Calculations on orthorhombic strontium tin oxide Sr3Sn2O7 (Cmcm, #63) with HSE yield a calculated least direct gap of 4.22 eV, a calculated band gap with spin-orbit coupling of 4.10 eV and a calculated least direct gap with spin-orbit coupling of 4.22 eV. Calculations on hexagonal BCNa (P6_3/mmc, #194) with HSE yield a calculated least direct gap of 1.83 eV, a density of 2.69 g/cm³ and an energy above competing phases of 69 meV/atom. With r2SCAN+U, we obtain for RbCrPuO6 (P21) a calculated least direct gap of 1.84 eV and a calculated band gap with spin-orbit coupling of 1.51 eV. Calculations on monoclinic sodium plutonium oxide Na4PuO4 (C2/m, #12) with HSE yield a calculated least direct gap of 2.64 eV. Calculations on orthorhombic CaS5Si2 (Cmce, #64) with HSE yield a calculated least direct gap of 3.99 eV. Calculations on monoclinic lanthanum copper bromide LaCuBr4 (C2/c, #15) with HSE yield a calculated least direct gap of 3.98 eV and a calculated band gap with spin-orbit coupling of 3.87 eV. Calculations on monoclinic C12H26O2 (P2_1/c, #14) with HSE yield a calculated least direct gap of 7.55 eV and a calculated band gap with spin-orbit coupling of 7.46 eV. With GGA-PBE, we obtain for tetragonal TbPO4 (terbium phosphate) (I4_1/amd, #141) (remark: 4f levels left out) a calculated least direct gap of 5.86 eV. With HSE, we obtain for trigonal GaSiTe (P-3m1, #164) a calculated least direct gap of 2.00 eV and a calculated band gap with spin-orbit coupling of 1.62 eV. With HSE, we obtain for CaVF7 (P21/m) a calculated least direct gap of 4.42 eV and a calculated band gap with spin-orbit coupling of 4.42 eV. Calculations on tetragonal Cs2I5OPa (I4mm, #107) with HSE yield a calculated least direct gap of 3.37 eV, a calculated band gap with spin-orbit coupling of 2.94 eV and a calculated least direct gap with spin-orbit coupling of 3.00 eV. With HSE, we obtain for trigonal rubidium thallium rhodium chloride RbTlRhCl6 (P312, #149) a calculated least direct gap of 0.92 eV. With HSE, we obtain for monoclinic H2InO4Tl (Pm, #6) a calculated least direct gap of 2.20 eV and a calculated band gap with spin-orbit coupling of 2.19 eV. With HSE, we obtain for tetragonal indium tin selenide In2SnSe (I-42d, #122) a calculated least direct gap of 0.13 eV. With r2SCAN+rVV10, we obtain for monoclinic barium zinc bismuth arsenide Ba2ZnBiAs (P2_1/m, #11) a calculated least direct gap of 0.48 eV and a calculated band gap with spin-orbit coupling of 0.36 eV. Calculations on monoclinic Cs3KZn2Sn2 intermetallic (Pm, #6) with HSE yield a calculated least direct gap of 0.88 eV, a calculated band gap with spin-orbit coupling of 0.89 eV and a calculated least direct gap with spin-orbit coupling of 0.89 eV. With HSE, we obtain for trigonal thorium americium oxide Th2AmO6 (P-3m1, #164) a calculated least direct gap of 2.42 eV. With HSE, we obtain for monoclinic tungsten molybdenum oxide WMo2O8 (C2/m, #12) a calculated least direct gap of 0.55 eV. With r2SCAN+rVV10, we obtain for BaAg4Te3 (P4/mmm) a calculated least direct gap of 0.65 eV and a calculated band gap with spin-orbit coupling of 0.30 eV. Calculations on triclinic H5K4O16PS3 (P1, #1) with HSE yield a calculated least direct gap of 7.35 eV and a calculated band gap with spin-orbit coupling of 7.33 eV. Calculations on Cu2GaAlTe4 (I-42m) with HSE yield a calculated least direct gap of 1.17 eV, a calculated band gap with spin-orbit coupling of 0.85 eV and a calculated least direct gap with spin-orbit coupling of 0.94 eV. Experimentally, Cu2GaAlTe4 (alloy, I-42d) has a band gap of 1.45 eV (nanostructure) and a band gap of 1.65 eV (film, optical absorption). Calculations on CuBO2 (I-42d) with HSE yield a calculated least direct gap of 3.10 eV and a calculated band gap with spin-orbit coupling of 2.86 eV. Calculations on rhombohedral F6GeK2Mn (R-3, #148) with HSE yield a calculated least direct gap of 4.86 eV. With r2SCAN+rVV10, we obtain for trigonal cesium uranium tantalum sulfide CsUTaS6 (P312, #149) a calculated least direct gap of 1.25 eV and a calculated band gap with spin-orbit coupling of 1.01 eV. With r2SCAN+U+rVV10, we obtain for rhombohedral cesium mercury manganese chloride Cs3HgMn2Cl9 (R-3m, #166) a calculated least direct gap of 2.95 eV and a calculated band gap with spin-orbit coupling of 2.93 eV. With r²SCAN, we obtain for rhombohedral B2InO6Y (R-3, #148) a calculated least direct gap of 5.16 eV. Calculations on trigonal cesium bismuth cadmium chloride CsBiCdCl6 (P312, #149) with HSE yield a calculated least direct gap of 5.11 eV, a calculated band gap with spin-orbit coupling of 3.87 eV and a calculated least direct gap with spin-orbit coupling of 3.89 eV. Calculations on Fr2LiGdCl6 (Fm-3m) with HSE yield a calculated least direct gap of 6.15 eV and a calculated band gap with spin-orbit coupling of 5.94 eV. Calculations on tetragonal rubidium gold iodide Rb3Au2I (I4/mmm, #139) with HSE yield a calculated least direct gap of 3.27 eV, a calculated band gap with spin-orbit coupling of 3.17 eV and a calculated least direct gap with spin-orbit coupling of 3.22 eV. Calculations on tetragonal titanium ruthenium oxide Ti2RuO6 (P4_2/mnm, #136) with HSE yield a calculated least direct gap of 2.06 eV. With HSE, we obtain for rhombohedral ClH4K5 (R-3m, #166) a calculated least direct gap of 4.68 eV and a calculated band gap with spin-orbit coupling of 4.68 eV. With HSE, we obtain for tetragonal GaGe4RbSe10 (I-4, #82) a calculated least direct gap of 2.89 eV and a calculated band gap with spin-orbit coupling of 2.71 eV.